| crystal | space group | method | remark | result | experiment |
|---|---|---|---|---|---|
| F5 I1 K2 | P-1, triclinic | r2SCAN | - | m*_DOS (electrons) 5.6 m_0; Nc at room temperature 3.3e+20 per cm³; gap to the next-higher conduction band 0.47 eV; hole effective mass mh* 6.4 m_0; density-of-states mass md* for holes 7.8 m_0; NV (300 K) 5.5e+20 per cm³ | - |
| Ag1 F12 Nb2 | P-1, triclinic | r2SCAN+rVV10 | without LO-TO splitting | highest-frequency Γ mode without LO–TO splitting 735 cm^-1 | - |
| BaMg16Zn15Te32 | I-42m | HSEsol | - | enthalpy of formation -0.81 eV per atom | - |
| BaAg2 | P6/mmm | SG4 | - | atomic volume 28.3 Å³ per atom | BaAg2 (Imma): volume = 27.99 Å³/atom (293 K, diffraction) |